- ErBiW2O9 (Pnma), on the r2SCAN structure: DD-r²SCANH (remark: 4f levels left out) calculated band gap 4.97 eV
- triclinic CdClI (P-1), Cm chemical order, 58% hetero-pairs: r²SCAN+D3(BJ) calculated band gap 2.87 eV
- A15 SnZr3: HSE12 calculated band gap 0.00 eV; vs experiment: band gap = 0 eV (A15, a metal, no gap)
- tetragonal CS2 (P4_2/mnm), at 1.5 GPa: HSE06+D3(BJ) calculated band gap 3.23 eV
- triclinic Ba2Br2Cu2O11Te4 (P-1): HSE06 calculated band gap 2.99 eV
- rhombohedral AuGaS2 (R-3m): HSE06 calculated band gap 1.52 eV
- Ba4AlSbO8 (Cmmm): HSE06 calculated band gap 4.43 eV
- rhombohedral HgPb3S5Sn (R3m): HSE12 calculated band gap 0.98 eV
- tetragonal AlAsRu (P4/nmm): HSEsol calculated band gap 0.00 eV
- zinc-blende InP (F-43m), (110) plane strained biaxially by -0.75%: GGA-PBEsol calculated band gap 0.58 eV; vs experiment: unstrained InP (F-43m): band gap = 1.35 eV (300 K)
- triclinic C15H15FN4O2S2 (P-1): HSE06 calculated band gap 3.71 eV
- Y2AgC (P21/m): r²SCAN calculated band gap 0.00 eV
- orthorhombic LaMo2N6Y (Amm2): GGA-PBEsol calculated band gap 0.85 eV
- trigonal LiN2ScZn (P3m1): HSE06 calculated band gap 3.10 eV
- orthorhombic CuSb2Zn (Amm2): HISS+SOC calculated band gap 0.00 eV
- V2O3 (C2/m), (001) surface, 12.9 Å film: HISS (remark: doubtful) calculated band gap 1.29 eV; vs experiment: bulk V2O3 (monoclinic, antiferromagnetic insulator, C2/c): band gap = 0.75 eV (single crystal, optical conductivity)
- C12H15N3O4 (P1): r²SCAN+rVV10 calculated band gap 3.01 eV
- c-Hf3N4: HSE06 calculated band gap 1.96 eV; vs experiment: band gap = 1.8 eV (cubic (c-Hf3N4))
- cubic BaCoH6Na (F-43m): HSE06 calculated band gap 4.41 eV
- orthorhombic NiPtSi4 (P2_12_12): r²SCAN calculated band gap 0.00 eV
- monoclinic C2H12Ga2N2 (P2_1/c), at 2 GPa: LDA calculated band gap 4.36 eV
- trigonal ordered In0.75Ga0.25N (P3m1): B1WC calculated band gap 0.88 eV
- tetragonal B2FeRuY (I-4m2): r²SCAN calculated band gap 0.00 eV
- monoclinic Ge3InN5 (Cc): r²SCAN calculated band gap 1.53 eV